Q: What does r2SCAN meta-GGA give for Tl2UTe3O12 (R-3m)?
A: The electric field gradient V$_{zz}$ at Tl is 0.18 ×10²¹ V/m², the EFG asymmetry parameter η at the Tl site is 0.08, the electric field gradient V$_{zz}$ at Te is -11.7 ×10²¹ V/m² and the EFG asymmetry parameter η at the Te site is 0.45.

Q: What does r2SCAN meta-GGA give for potassium hexafluorotechnetate(IV) (No. 164)?
A: The electric field gradient V$_{zz}$ at K is -0.47 ×10²¹ V/m², the EFG asymmetry parameter η at the K site is 0.00, the K quadrupolar coupling constant C$_{Q}$ (absolute value) is 0.691 MHz, the maximum potassium nuclear quadrupole resonance (NQR) frequency is 0.345 MHz, the electric field gradient V$_{zz}$ at Tc is 2.28 ×10²¹ V/m² and the EFG asymmetry parameter η at the Tc site is 0.00.

Q: What does PBE+D3 give for B2 ZrCo (Pm-3m)?
A: The mean atomic volume is 15.7 A^3/atom.
When it is measured, the volume is 16.09 Å³/atom (diffraction).

Q: What does r2SCAN meta-GGA give for Ti$_{2}$Nb$_{5}$Mo (No. 139)?
A: The electric field gradient V$_{zz}$ at Ti is 0.51 ×10²¹ V/m², the EFG asymmetry parameter η at the Ti site is 0.00, the Ti quadrupolar coupling constant C$_{Q}$ (absolute value) is 3.02 MHz, the maximum titanium nuclear quadrupole resonance (NQR) frequency is 0.648 MHz, the electric field gradient V$_{zz}$ at Mo is -1.23 ×10²¹ V/m² and the EFG asymmetry parameter η at the Mo site is 0.00.

Q: What does r2SCAN meta-GGA give for CaAg$_{2}$ZrF$_{8}$ (No. 82) (remark: without LO-TO splitting)?
A: The highest optical phonon frequency at Γ is 534 cm^-1.

Task: estimate the r2SCAN meta-GGA result for La$_{3}$Ni$_{2}$Si$_{4}$ (No. 12).
Answer: absorption cross section per unit volume of a small sphere in water from 400 to 700 nm 16 μm²/μm³ and absorption cross section per unit volume of a small sphere in water from 700 to 1350 nm 7.8 μm²/μm³

Q: What does r2SCAN meta-GGA give for SrAu2Ge2 (I4/mmm)?
A: The Sr 4d partial density of states at the Fermi level per eV per Sr atom is 0.28, the Au 5d partial density of states at the Fermi level per eV per Au atom is 0.10, the Ge 4s partial density of states at the Fermi level per eV per Ge atom is 0.046 and the Ge 4p partial density of states at the Fermi level per eV per Ge atom is 0.36.

Q: What does r2SCAN meta-GGA give for CsRb$_{2}$ZnH$_{5}$ (No. 140)?
A: The electron density-of-states effective mass is 1.2 m0, the effective conduction band density of states (300 K) is 3.2e+19 cm^-3, the energy of the next conduction band above the lowest one is 0.00 eV, the effective mass (holes) is 0.98 m0, the density-of-states mass m$_{d}$* for holes is 1.0 m0 and the effective density of states in the valence band at 300 K is 2.6e+19 cm^-3.

Q: What does r2SCAN meta-GGA give for NaCa$_{2}$AlSe$_{4}$ (No. 31)?
A: The net magnetization is 0.00 μB/atom.

Task: estimate the r²SCAN+rVV10 result for ordered Cd$_{0.5}$Zn$_{0.5}$Se (No. 8) (for T = 300 K).
Answer: median free path ℓ of the phonons that carry heat 93 nm, median v$_{g}$ of heat-carrying phonons 1.9 km/s and median phonon lifetime (heat-carrying modes) 52 ps

Task: estimate the r²SCAN, from the Fermi surface result for δ-dinickel silicide.
Answer: direction-averaged plasma frequency 4.38 eV
In the lab, it shows a plasma energy of 2.4 eV (optical).

Task: estimate the r²SCAN+rVV10 result for BaCaSb4 (Pm).
Answer: rigidity modulus 19.8 GPa, Young's modulus 50.2 GPa, Poisson ratio (ν) 0.27, density ρ 5.72 g/cc, bulk modulus 34.9 GPa and universal elastic anisotropy (A$_{U}$) 0.91